* AgAuSb (F-43m, #216): r2SCAN energy above hull (E_hull) 49 meV atom⁻¹, E_coh 2.96 eV atom⁻¹, DOS(E_F) 0.33 per eV per atom, bare electronic specific heat coefficient γ 2.34 mJ/(mol K²), density 10.39 g/cm3, formation enthalpy with spin-orbit coupling -0.020 eV atom⁻¹
* La8Zn2Al (C2/m, #12): r2SCAN energy above hull (E_hull) 31 meV atom⁻¹, E_coh 3.65 eV atom⁻¹, DOS(E_F) 0.95 per eV per atom, bare electronic specific heat coefficient γ 24.6 mJ/(mol K²), density 6.15 g/cm3
* Ag2ZnIn2S5 (C2221): r2SCAN+rVV10, harmonic upper-to-lower edge frequency ratio of the lowest phonon band gap (r2SCAN, 1 if no gap) 1.32, zero-point energy (ZPE) calculated with r2SCAN 33.8 meV atom⁻¹, r2SCAN phonon entropy S_ph(298 K) 361 J/(mol K)
* Ca2Mn2O2SeS (Cm, #8): r2SCAN vibrational contribution to the entropy at 50 K 19.2 J/(mol K), vibrational contribution to the entropy at 100 K 67.2 J/(mol K), vibrational contribution to the entropy at 200 K 156.0 J/(mol K), vibrational contribution to the entropy at 298 K 221.6 J/(mol K), vibrational contribution to the entropy at 600 K 352.0 J/(mol K), vibrational contribution to the entropy at 1000 K 452.0 J/(mol K)
* Ba2Pt4Bi3Sb (P-4m2, #115): r2SCAN+rVV10 energy above hull (E_hull) 34 meV atom⁻¹, E_coh 4.65 eV atom⁻¹, DOS(E_F) 0.52 per eV per atom, bare electronic specific heat coefficient γ 12.2 mJ/(mol K²), density 11.71 g/cm3, formation enthalpy with spin-orbit coupling -0.639 eV atom⁻¹
* C40 vanadium disilicide (VSi2) (P6422, #181): a learned potential, harmonic, at constant volume, without any electrons' part, on a structure that the potential relaxed and DFT didn't harmonic heat capacity at 298 K by a learned potential 62.4 J/(mol K) [experiment: heat capacity = 15.379 cal/(mol K) (298 K)]
* Ti3Ni2Au3 (P-62m): r2SCAN energy above hull (E_hull) 24 meV atom⁻¹, E_coh 4.66 eV atom⁻¹, DOS(E_F) 0.65 per eV per atom, bare electronic specific heat coefficient γ 12.24 mJ/(mol K²), density 11.64 g/cm3, formation enthalpy with spin-orbit coupling -0.485 eV atom⁻¹
* quadruple perovskite PrCu3Mn4O12: r2SCAN+U energy above hull (E_hull) 3 meV atom⁻¹, DOS(E_F) 0.17 per eV per atom, bare electronic specific heat coefficient γ 8.2 mJ/(mol K²), density 6.33 g/cm3, total magnetic moment without the 4f contribution 10.00 μB per formula unit
* Sc5NiAl4 (P4/mmm, #123): r2SCAN energy above hull (E_hull) 46 meV atom⁻¹, E_coh 4.39 eV atom⁻¹, DOS(E_F) 0.41 per eV per atom, bare electronic specific heat coefficient γ 9.7 mJ/(mol K²), density 3.52 g/cm3
* MnRhPd14 (Amm2, #38): r2SCAN energy above hull (E_hull) 32 meV atom⁻¹, E_coh 4.20 eV atom⁻¹, DOS(E_F) 1.06 per eV per atom, bare electronic specific heat coefficient γ 40.0 mJ/(mol K²), density 11.46 g/cm3
* Mo5Ge3 (I4/mcm, #140): r2SCAN, harmonic, at constant volume r2SCAN harmonic phonon heat capacity at 298 K 185.6 J/(mol K)
* Ba2HgCdPb2 (P3m1): r2SCAN energy above hull (E_hull) 5 meV atom⁻¹, E_coh 2.50 eV atom⁻¹, DOS(E_F) 0.08 per eV per atom, bare electronic specific heat coefficient γ 1.14 mJ/(mol K²), density 8.12 g/cm3, formation enthalpy with spin-orbit coupling -0.662 eV atom⁻¹
* Y2Pd2Cu (C2/m): r2SCAN energy above hull (E_hull) 44 meV atom⁻¹, E_coh 4.77 eV atom⁻¹, DOS(E_F) 0.51 per eV per atom, bare electronic specific heat coefficient γ 6.05 mJ/(mol K²), density 7.49 g/cm3
* PbAcCu2F8 (I-4, #82): r2SCAN+U energy above hull (E_hull) 121 meV atom⁻¹, DOS(E_F) 0.86 per eV per atom, bare electronic specific heat coefficient γ 24.2 mJ/(mol K²), density 6.31 g/cm3, formation enthalpy with spin-orbit coupling -2.730 eV atom⁻¹
* a-(SiO2)0.684(La2O3)0.23(Al2O3)0.086: r2SCAN+rVV10 (remark: a learned potential made the glass) vibrational entropy at 300 K 2.15 k_B per atom, zero-point energy per atom 85.5 meV atom⁻¹
* Au5GaSb (P4/mmm, #123): r2SCAN energy above hull (E_hull) 109 meV atom⁻¹, E_coh 3.18 eV atom⁻¹, DOS(E_F) 0.31 per eV per atom, bare electronic specific heat coefficient γ 5.11 mJ/(mol K²), density 14.26 g/cm3, formation enthalpy with spin-orbit coupling 0.027 eV atom⁻¹
* Y3Au2Ga9 (Immm, #71): r2SCAN energy above hull (E_hull) 19 meV atom⁻¹, E_coh 3.78 eV atom⁻¹, DOS(E_F) 0.28 per eV per atom, bare electronic specific heat coefficient γ 9.2 mJ/(mol K²), density 8.12 g/cm3, formation enthalpy with spin-orbit coupling -0.597 eV atom⁻¹
* Zr5ZnSb3 (P63/mcm, #193): r2SCAN energy above hull (E_hull) 0.0 meV atom⁻¹, E_coh 4.99 eV atom⁻¹, DOS(E_F) 0.42 per eV per atom, bare electronic specific heat coefficient γ 8.91 mJ/(mol K²), density 7.80 g/cm3, formation enthalpy with spin-orbit coupling -0.812 eV atom⁻¹
* C15 TaV2 (Fd-3m): PBEsol+DMFT electronic specific-heat coefficient γ 17.454 mJ/(mol K²)
* MnPd4Sn (C2/m, #12): r2SCAN energy above hull (E_hull) 50 meV atom⁻¹, E_coh 4.28 eV atom⁻¹, DOS(E_F) 0.34 per eV per atom, bare electronic specific heat coefficient γ 4.80 mJ/(mol K²), density 10.54 g/cm3, formation enthalpy with spin-orbit coupling -0.460 eV atom⁻¹
* Ca3MoO6 (R-3, #148): r2SCAN vibrational contribution to the entropy at 50 K 8 J/(mol K), vibrational contribution to the entropy at 100 K 38 J/(mol K), vibrational contribution to the entropy at 200 K 118 J/(mol K), vibrational contribution to the entropy at 298 K 188 J/(mol K), vibrational contribution to the entropy at 600 K 340 J/(mol K), vibrational contribution to the entropy at 1000 K 462 J/(mol K)
* TaNi4Ga (C2/m, #12): r2SCAN energy above hull (E_hull) 84 meV atom⁻¹, E_coh 5.18 eV atom⁻¹, DOS(E_F) 0.43 per eV per atom, bare electronic specific heat coefficient γ 6.06 mJ/(mol K²), density 11.12 g/cm3, formation enthalpy with spin-orbit coupling -0.282 eV atom⁻¹
* HfRu2B2 (I4/mmm, #139): PBEsol+DMFT electronic specific-heat coefficient γ 6.885 mJ/(mol K²)
* CaLaNiIr (Amm2, #38): r2SCAN energy above hull (E_hull) 35 meV atom⁻¹, E_coh 4.88 eV atom⁻¹, DOS(E_F) 0.40 per eV per atom, bare electronic specific heat coefficient γ 3.76 mJ/(mol K²), density 7.75 g/cm3, formation enthalpy with spin-orbit coupling -0.418 eV atom⁻¹
* BeTe (F-43m): r2SCAN+rVV10, quasi-harmonic to first order, at constant pressure, with the electrons' part, if any constant-pressure heat capacity C_p at 300 K computed with the r2SCAN functional 41.8 J/(mol K)
* Cs2LiNiI6 (P-3m1, #164): r2SCAN+U+rVV10 energy above hull (E_hull) 50 meV atom⁻¹, DOS(E_F) 0.36 per eV per atom, bare electronic specific heat coefficient γ 8.4 mJ/(mol K²), density 4.89 g/cm3, formation enthalpy with spin-orbit coupling -1.037 eV atom⁻¹
* CuNi4S8 (F-43m, #216): r2SCAN, harmonic r2SCAN phonon entropy S_ph(298 K) 309 J/(mol K), r2SCAN maximum zone-center phonon frequency without the nonanalytic correction 405 cm⁻¹, r2SCAN most negative phonon frequency (0 if no imaginary modes) 0 cm⁻¹, min ω_opt(Γ) (r2SCAN, < 0 if imaginary) 129 cm⁻¹, average phonon frequency ⟨ω⟩ calculated with r2SCAN 253 cm⁻¹, zero-point energy (ZPE) calculated with r2SCAN 47.1 meV atom⁻¹
* Sr2SnGeN (P21/m, #11): r2SCAN+rVV10 energy above hull (E_hull) 55 meV atom⁻¹, E_coh 3.99 eV atom⁻¹, DOS(E_F) 0.24 per eV per atom, bare electronic specific heat coefficient γ 2.80 mJ/(mol K²), density 5.04 g/cm3, formation enthalpy with spin-orbit coupling -0.749 eV atom⁻¹
* NiBi3 (Im-3, #204): r2SCAN+rVV10 energy above hull (E_hull) 15 meV atom⁻¹, E_coh 3.12 eV atom⁻¹, DOS(E_F) 0.61 per eV per atom, bare electronic specific heat coefficient γ 5.80 mJ/(mol K²), density 10.52 g/cm3, formation enthalpy with spin-orbit coupling 0.058 eV atom⁻¹ [experiment: NiBi3 (Pnma): density = 10.9 g/cm³ (single crystal, X-ray density, X-ray diffraction); NiBi3 (Pnma): Sommerfeld coefficient = 11.08 mJ/(mol K²) (from the low-temperature heat capacity, on a polycrystal), formation enthalpy = -8.001 kJ/mol (298.15 K, solution calorimetry in liquid Bi)]
* Hf2CP (R-3m, #166): r2SCAN energy above hull (E_hull) 62 meV atom⁻¹, E_coh 7.13 eV atom⁻¹, DOS(E_F) 0.29 per eV per atom, bare electronic specific heat coefficient γ 2.72 mJ/(mol K²), density 11 g/cm3, formation enthalpy with spin-orbit coupling -1.197 eV atom⁻¹
* Ti4AuSbN2 (P-6m2, #187): r2SCAN energy above hull (E_hull) 121 meV atom⁻¹, E_coh 5.43 eV atom⁻¹, DOS(E_F) 0.96 per eV per atom, bare electronic specific heat coefficient γ 18.16 mJ/(mol K²), density 8.03 g/cm3, formation enthalpy with spin-orbit coupling -1.149 eV atom⁻¹
* HfFe4Zr (F-43m), on the lattice of HfFe4Pd: PBEsol+DMFT electronic specific-heat coefficient γ 54.396 mJ/(mol K²)